Simulation summary

(110)-oriented cubic SrFeO3 surface, outermost layer a half layer of O, subsurface SrFeO; r2SCAN; isotropic surface stress f (tensile positive): 0.3 N/m
EuIn2Se2S2 [Cccm]; r2SCAN+rVV10; m_e*[100]: 0.20 mₑ; c-axis electron effective mass: 0.56 mₑ; electron effective mass along the b axis: 0.84 mₑ
GdFeB4 [Pbam], (211) surface; RPBE; N adsorption energy (RPBE): -1.54 eV
Ag1 Hg2 In1 Te4 [I-42m], temperature: 300; Boltzmann equation in the hybrid HSE06; average phonon linewidth-to-frequency ratio at room temperature from the Boltzmann transport equation with HSE06: 5.97 %; wave-like tunneling fraction of κ_L at room temperature from the Boltzmann transport equation with HSE06: 5.74 %
La1 Nb1 O6 Sr2 [C2/m]; PBEsol; average high-frequency dielectric constant: 4.714; static refractive index n(0) averaged over directions: 2.171
Ti4SnC2Bi [P-6m2]; r2SCAN; Bi quadrupolar coupling constant C_Q (absolute value): 613 MHz; maximum bismuth nuclear quadrupole resonance (NQR) frequency: 102 MHz
Rb2PtAs2 [Cmcm], (110) surface, ending in Rb over As and Rb; r2SCAN+rVV10 (remark: The ionisation energy lies outside the usual range, so it may be wrong); surface energy per unit area: 0.33 J/m^2
EuAg4Sb2 [R-3m]; r2SCAN; μ_0M_s: 0.51 T; spin polarization at the Fermi level: 45 % [lab value: saturation moment per atom = 0.9857 μB (trigonal CaCu4P2-type, single crystal, in a saturating field, 2 K, VSM magnetisation)]